Calculated properties

We ran r²SCAN on HfMnAs2 (P63mc) and found that its cell volume per atom is 19.5 A^3/atom.
We ran GGA-PBEsol on rock-salt lithium bromide and found that its cell volume per atom is 19.8 A^3/atom. Experimentally, it has a volume of 20.81 Å³/atom (diffraction).
We ran r²SCAN on ScLiSe2 (P-3m1) and found that its cell volume per atom is 22.6 A^3/atom.
We ran GGA-PBE on Zr3Sb (Pm-3n) and found that its cell volume per atom is 22.2 A^3/atom.
We ran GGA-PBE on BiCs3Te3 (Cmc21) and found that its cell volume per atom is 57.5 A^3/atom.
When c-boron nitride (under an applied pressure of 10 GPa) is calculated with PET-OMAD-S (machine-learned potential), the cell volume per atom is 5.7 A^3/atom. Experimentally, BN (F-43m) at ambient pressure has a volume of 5.91 Å³/atom (diffraction).
We ran r²SCAN+rVV10 on BeLa2N2 (I4/mmm) and found that its cell volume per atom is 16.3 A^3/atom.
We ran AM05 on D022 vanadium trialuminide and found that its cell volume per atom is 14.4 A^3/atom.
We ran GGA-PBE on delafossite AgInO2 (R-3m) and found that its cell volume per atom is 15.3 A^3/atom. When it is measured, the volume is 14.63 Å³/atom (diffraction).
We ran SevenNet-0 (machine-learned potential) on antifluorite sodium selenide (Fm-3m) ((001) biaxial strain, ε = +2%) and found that its cell volume per atom is 28.0 A^3/atom. As measured, unstrained Na2Se (Fm-3m) has a volume of 26.31 Å³/atom (diffraction).
We ran r²SCAN on Gd2PdN2 (I4/mmm) and found that its cell volume per atom is 15.6 A^3/atom.
When ordered Zn0.5Cd0.5Te (P-4m2) is calculated with GGA-PBEsol, the cell volume per atom is 31.0 A^3/atom.
When CsIClF (R3m) is calculated with r²SCAN, the cell volume per atom is 32.9 A^3/atom.
We ran PET-OMAD-S (machine-learned potential) on CuIn2 (C2/m) and found that its cell volume per atom is 20.0 A^3/atom.
When BaTaS3 (P63/mmc) is calculated with r²SCAN, the cell volume per atom is 23.7 A^3/atom. Measurements on it find a volume of 23.31 Å³/atom (diffraction).
When wurtzite CdS (P63mc) is calculated with GGA-PBE, the cell volume per atom is 26.0 A^3/atom. In the lab, CdS (P63mc) shows a volume of 25.12 Å³/atom (diffraction).
When hexagonal close-packed zinc is calculated with r²SCAN, the cell volume per atom is 14.3 A^3/atom. Experiment gives Zn (P63/mmc) a volume of 15.21 Å³/atom (diffraction).
When ordered Sn0.5Ge0.5Te (R3m) is calculated with r²SCAN+rVV10, the cell volume per atom is 29.5 A^3/atom.
We ran r²SCAN+rVV10 on AlCuPo2 (I-42d) and found that its cell volume per atom is 30.1 A^3/atom.
When CaP2N4 (Ama2) is calculated with r²SCAN, the cell volume per atom is 11.5 A^3/atom.
When calcium oxide (under an applied pressure of 16 GPa) is calculated with PET-OMAD-S (machine-learned potential), the cell volume per atom is 12.1 A^3/atom. Experiment gives CaO (Fm-3m) at ambient pressure a volume of 13.92 Å³/atom (300 K, diffraction).
We ran GGA-PBE on AlRe2Si2 (I4/mmm) and found that its cell volume per atom is 13.6 A^3/atom.
We ran LDA on Ti3Si (Pm-3n) and found that its cell volume per atom is 14.6 A^3/atom.
When Al2BaSi2 (P4/nmm) is calculated with r²SCAN, the cell volume per atom is 22.0 A^3/atom. In experiments on Al2BaSi2 (Pnma), the volume is 23.16 Å³/atom (298 K, diffraction).